Simulation summary

According to HSE06, TiAgBaSbO6 in F-43m has a theoretical band gap of 3.47 eV.
According to PET-MAD-S 1.6 (machine-learned potential), Mo3NbTiTa in P2/m (1 + 1 superlattice) has an energy of formation of -0.10 eV/atom.
At the r²SCAN+U level, Ni2UO10P2 in C2/m shows an energy above hull of 0.0 meV/atom and a density of 5.13 g/cm³.
According to r²SCAN and r²SCAN+rVV10, In2ZnTe2S2 in P1 (remark: signs depend on the cell's orientation) has an ions' part of the Pockels coefficient (r63) of -0.97 pm/V, an ions' part of the Pockels coefficient (r52) of -0.52 pm/V, an ions' part of the Pockels coefficient (r41) of -0.68 pm/V, an ions' part of the Pockels coefficient (r43) of 0.66 pm/V, an ions' part of the Pockels coefficient (r32) of 0.43 pm/V and an ions' part of the Pockels coefficient (r33) of 0.53 pm/V.
At the r²SCAN+rVV10 level, a cubic BP(110)/cubic GaN(110) junction shows a work of separation of 4.13 J/m², a shortest distance across of 1.58 Å and an interface dipole of 1.38 eV.
At the r2SCAN level, C14 Be2Fe shows an interband ε2 (3 eV) of 16 and an interband ε2 (5 eV) of 6.9.
At the HSE06 level, IrPb in P63/mmc shows a volume of 20.7 Å³/atom. As measured, it has a volume of 19.21 Å³/atom (diffraction).
According to HSE06+BSE, ScAsO3 in R3m has a binding energy of the lowest direct exciton of 0.879 eV, an energy of the lowest bright exciton of 5.106 eV and a refractive index at 589 nm with excitons of 2.075.